Computed values

Within PBEsol, Ga5CoLa [No. 123] is found to have a bulk modulus B0 of 89 GPa.
TiScLa2Ge2 [No. 71] was studied in r2SCAN, where its bulk modulus B0 equals 66 GPa.
Within r2SCAN, Ni2LaCaP2 [No. 164] is found to have a bulk modulus B0 of 101 GPa.
GaLaBa [No. 129] was studied in r2SCAN, where its bulk modulus B0 equals 25 GPa.
RhCoSr2Si2 [No. 115] was studied in r2SCAN+rVV10, where its bulk modulus B0 equals 42 GPa.
Within r2SCAN+D3, stibnite Sb2S3 [Pnma] is found to have a bulk modulus B0 of 28 GPa. When Sb2S3 (Pnma) is measured, the bulk modulus is 27.2 GPa (300 K, synchrotron powder XRD).
Ga4Mn12Na4K3As12Te4 [No. 164] was studied in r2SCAN, where its bulk modulus B0 equals 33 GPa.
Within r2SCAN, Al5MgSc2 [No. 123] is found to have a bulk modulus B0 of 84 GPa.
Zn6Pt5 [No. 71] was studied in r2SCAN, where its bulk modulus B0 equals 163 GPa.
La3Ni2In3 [C2/m] was studied in r2SCAN, where its bulk modulus B0 equals 60 GPa.
Pb2Ag5O6 [No. 162] was studied in r2SCAN, where its bulk modulus B0 equals 107 GPa.
Within PBEsol, CuSnSb [P3m1] is found to have a bulk modulus B0 of 48 GPa.
Within SevenNet-l3i5 (machine-learned potential), Cr2PdNi3P3 [Amm2] is found to have a bulk modulus B0 of 202 GPa.
Within r2SCAN, LaTeF [No. 194] is found to have a bulk modulus B0 of 73 GPa.
KNiP3O9 [R3] was studied in r2SCAN+U, where its bulk modulus B0 equals 41 GPa.
La6Sb5As [No. 12] was studied in r2SCAN+rVV10, where its bulk modulus B0 equals 59 GPa.
Ru2VTi3 [No. 123] was studied in r2SCAN, where its bulk modulus B0 equals 177 GPa.
MnZnSiO5 [No. 2] was studied in r2SCAN+U, where its bulk modulus B0 equals 136 GPa.
Within r2SCAN, Ga2Pt2MgBa [No. 164] is found to have a bulk modulus B0 of 79 GPa.
Within r2SCAN+U, Ni2O5S [No. 12] is found to have a bulk modulus B0 of 77 GPa.
Within r2SCAN+rVV10, C28H22N2O18Sm2 [No. 2] is found to have a bulk modulus B0 of 32 GPa.
Within r2SCAN, MgSr2F6 [No. 139] is found to have a bulk modulus B0 of 72 GPa.
yttrium carbodiimide (Y2(CN2)3) [No. 12] was studied in r2SCAN, where its bulk modulus B0 equals 109 GPa.
Within r2SCAN+rVV10, C9H14O4S [No. 2] is found to have a bulk modulus B0 of 13 GPa.